| formula | space group | method | result | lab value |
|---|---|---|---|---|
| Y8C3O | R-3m | DFT-r2SCAN | total e–ph coupling constant 0.28; Σλ_ν/λ for the three lowest phonon branches (ν = 1–3) 11 %; superconducting critical temperature T_c 0.00 K; superconducting critical temperature T_c (anisotropic calculation) 0.00 K; γ (with electron-phonon mass enhancement) 19 mJ/(K² mol of formula units); total DOS at the Fermi level (both spins) 0.51 per eV per atom | - |
| PdScGe | P-62m | DFT-r2SCAN | total e–ph coupling constant 0.63; Σλ_ν/λ for the three lowest phonon branches (ν = 1–3) 29 %; superconducting critical temperature T_c 2.6 K; superconducting critical temperature T_c (anisotropic calculation) 2.9 K; superconducting transition temperature from the McMillan formula 2.9 K; Allen–Dynes T_c 3.0 K | superconducting temperature 0.9 K (by resistivity and heat capacity, on a polycrystal) |
| Ga5Ca3 | Cmcm | DFT-r2SCAN | total e–ph coupling constant 0.25; Σλ_ν/λ for the three lowest phonon branches (ν = 1–3) 9 %; superconducting critical temperature T_c 0.00 K; superconducting critical temperature T_c (anisotropic calculation) 0.00 K; γ (with electron-phonon mass enhancement) 5.8 mJ/(K² mol of formula units); total DOS at the Fermi level (both spins) 0.25 per eV per atom | - |
| Cu3Ni | C2/m | DFT-r2SCAN | total e–ph coupling constant 0.10; Σλ_ν/λ for the three lowest phonon branches (ν = 1–3) 32 %; superconducting critical temperature T_c 0.00 K; superconducting critical temperature T_c (anisotropic calculation) 0.00 K; γ (with electron-phonon mass enhancement) 5.0 mJ/(K² mol of formula units); total DOS at the Fermi level (both spins) 0.48 per eV per atom | - |